Simulation summary

| Compound | Space group | Case | Theory | Remark | Calculated band gap [eV] | lab value |
|---|---|---|---|---|---|---|
| AlSr | P63/mmc, #194 | - | r2SCAN | - | 0.00 | - |
| BFeH2O6P | P3221, #154 | - | HSE06 | - | 3.98 | - |
| K2NiSb2 | Cmcm | - | r²SCAN+rVV10 | - | 0.19 | - |
| C4NbScZr2 | P2/m, #10 | - | r2SCAN | - | 0.00 | - |
| CsK2P4Rb2 | C2/m, #12 | - | r²SCAN+rVV10 | - | 0.15 | - |
| Mg4Ir7Sb6 | Im-3m | - | r2SCAN | - | 0.00 | - |
| ScSn | Cmcm, #63 | - | r2SCAN | - | 0.00 | - |
| ordered Mg0.25Zn1.75Si | P-43m, #215 | - | HSE06 | - | 0.00 | - |
| Al2LiNaTe4 | I-4, #82 | - | HSE06 | - | 3.29 | - |
| KZnCoH6 | P312 | at 10 GPa | optB86b-vdW | - | 1.04 | - |
| CuGaO4Pt | Imma, #74 | - | HSE06 | - | 1.44 | - |
| K2S | Fm-3m | - | HSE06 | - | 3.30 | - |
| CaCdH2O2F2 | Pm | - | HSE06 | - | 5.02 | - |
| NbO4Rh | Cmmm, #65 | - | HSE06 | doubtful | 0.92 | - |
| Na2O6UV2 | C2/m, #12 | - | r²SCAN+U | - | 0.38 | - |
| Co3Fe5NiPd | Cm, #8 | -0.75% uniaxial strain parallel to [010] | PBEsol | - | 0.00 | - |
| AgAl4CuIr2 | P4mm, #99 | - | HSE06 | - | 0.00 | - |
| RuPdGeSi | Pmn21 | (010) surface, 11.3 Å film | HSE06 | - | 0.00 | - |
| BiLa3 | Pm-3m, #221 | - | r²SCAN+rVV10 | - | 0.00 | - |
| Co2Y2Zn | Immm, #71 | (1 0 0) face, d_slab = 8.1 Å | HSE06 | - | 0.00 | - |
| ReB2-type RuB2 | P63/mmc | - | r²SCAN+SOC | - | 0.00 | RuB2 (orthorhombic layered, puckered boron honeycomb, Pmmn): band gap = 0 eV (metallic, no gap) |
| Al3CoMo2 | R-3m, #166 | fixed Ta2CoAl3 cell | r2SCAN | - | 0.00 | - |
| Bi2MgO6Sn | R3, #146 | - | HSE06 | - | 4.25 | - |
| 6H-CSi | P63mc, #186 | (0001) biaxial strain, ε∥ = +2.4%, ε⊥ = 0 | evGW0@PBEsol | - | 2.79 | unstrained CSi (6H, P63mc): band gap = 3.0 eV (298 K) |